Computed values

crystal; space group; case; method; remark; result; experiment
Li3CoO4; Cmmm; on the lattice of Li3IrO4; r²SCAN; -; net magnetization 0.2 Bohr magnetons per atom; -
rhombohedral tungsten(IV) sulfide; -; +3% shear strain between [1-100] and [11-20]; GFN1-xTB (tight binding); -; "hole effective mass (harmonic mean over directions) 0.603 m_0; E_strained − E_unstrained 3.998 meV atom⁻¹; shear stress 2.518 GPa"; WS2 (single layer, P63/mmc): hole mass 0.4 m_e (monolayer, film, 110 K, ARPES)
TaN; P-62m; at 8 GPa; r²SCAN; without LO-TO splitting; highest optical phonon frequency at Γ 726 cm-1; -
Au₅Cu₄Al; P4/mmm; Au-site Hg (HgAu) (next to 2 Au and 8 Cu), 1 in 20; GGA-PBEsol; -; density of electronic states g(E) within roughly 0.4 eV on either side of the Fermi level 0.292 states/eV per atom; -